Simulation summary

As measured, unstrained Ta2Ni (I4/mcm) has a volume of 15.69 Å³/atom (diffraction). CuAl2-type Ta2Ni [I4/mcm] ((001) biaxial strain, ε = -1.5%) was studied in EAM (force field), where its average volume per atom equals 15.3 Å3/atom. Ru2GeZn [P4/mmm] was studied in SCAN+rVV10, where its average volume per atom equals 13.2 Å3/atom. InB3As2Sb2 [P-4m2] was studied in MS0, where its average volume per atom equals 19.2 Å3/atom. Within r²SCAN+rVV10, HgAl2Br8 [C2/m] is found to have an average volume per atom of 31.7 Å3/atom. As measured, NiSO4·H2O (C2/c) has a volume of 9.50 Å³/atom (193 K, diffraction). Within MS2, dwornikite (NiSO4·H2O) is found to have an average volume per atom of 9.6 Å3/atom. NaY11Zr3TcO24 [P1] was studied in r2SCAN meta-GGA, where its average volume per atom equals 14.5 Å3/atom. Ti2W [Cmcm] was studied in HSE06 hybrid DFT, where its average volume per atom equals 16.4 Å3/atom. Within r2SCAN meta-GGA, Al6Ge5 [R-3c] is found to have an average volume per atom of 20.1 Å3/atom. Hf4In5Al [P4/m] was studied in r2SCAN meta-GGA, where its average volume per atom equals 21.0 Å3/atom. Within r2SCAN meta-GGA, W8NbMo [P-1] is found to have an average volume per atom of 16.1 Å3/atom. Within r2SCAN meta-GGA, Cu2Th3S7 [P63] is found to have an average volume per atom of 21.0 Å3/atom. Within r²SCAN+rVV10, KPrSiS4 [P21] is found to have an average volume per atom of 25.2 Å3/atom. Within r²SCAN+rVV10, KTh2Se6 [Immm] is found to have an average volume per atom of 28.4 Å3/atom. Co3AuSb12 [R-3] was studied in r²SCAN+rVV10, where its average volume per atom equals 24.4 Å3/atom. Within SevenNet-0 (machine-learned potential), CoCu [C2] is found to have an average volume per atom of 11.4 Å3/atom. Within r2SCAN meta-GGA, Hf2N2Se [P-3m1] is found to have an average volume per atom of 15.0 Å3/atom. In the lab, Pu2O3 (P-3m1) shows a volume of 15.21 Å³/atom (diffraction). plutonium(III) oxide [P-3m1] was studied in r2SCAN meta-GGA, where its average volume per atom equals 14.9 Å3/atom. Within r2SCAN meta-GGA, MgGa4Al3 [Pmma] is found to have an average volume per atom of 17.1 Å3/atom. Experimentally, Zr (Im-3m) has a volume of 23.72 Å³/atom (diffraction). Within r2SCAN meta-GGA, zirconium [Cmcm] is found to have an average volume per atom of 23.3 Å3/atom. La3Mg3Ru2 [C2/m] was studied in r2SCAN meta-GGA, where its average volume per atom equals 25.8 Å3/atom. Ca2B6O11 [P4bm] was studied in r2SCAN meta-GGA, where its average volume per atom equals 8.7 Å3/atom. Within r²SCAN+rVV10, Pd2AuGaO5 [P21/m] is found to have an average volume per atom of 12.1 Å3/atom. Within HSE06 hybrid DFT, MgHgZn3S5 [Imm2] is found to have an average volume per atom of 21.6 Å3/atom. Experimentally, unstrained ZrRuSi (P-62m) has a volume of 15.78 Å³/atom (diffraction). Within MACE-MPA-0 (machine-learned potential), ZrRuSi [P-62m] (+3% strain applied along the [11-20] axis) is found to have an average volume per atom of 16.3 Å3/atom. Within r2SCAN meta-GGA, Mn2NiZnN [P4/mmm] is found to have an average volume per atom of 11.6 Å3/atom. Within r2SCAN meta-GGA, CaPd6Sn [P-6m2] is found to have an average volume per atom of 16.5 Å3/atom. Within r2SCAN meta-GGA, Ca3Pd4Pb13 [P42/mmc] is found to have an average volume per atom of 27.0 Å3/atom. Within BEEF-vdW, La3GeSeS [C2] is found to have an average volume per atom of 28.8 Å3/atom. FGaT [P63/mmc] was studied in r2SCAN meta-GGA, where its average volume per atom equals 20.6 Å3/atom. Ni2SnO5 [C2/c] was studied in r²SCAN+U+rVV10, where its average volume per atom equals 10.1 Å3/atom. Within r²SCAN+rVV10, Cs3LiCe2Se6 [C2/m] is found to have an average volume per atom of 32.6 Å3/atom. Within BLYP, HfSnO4 [P-421m] is found to have an average volume per atom of 13.3 Å3/atom.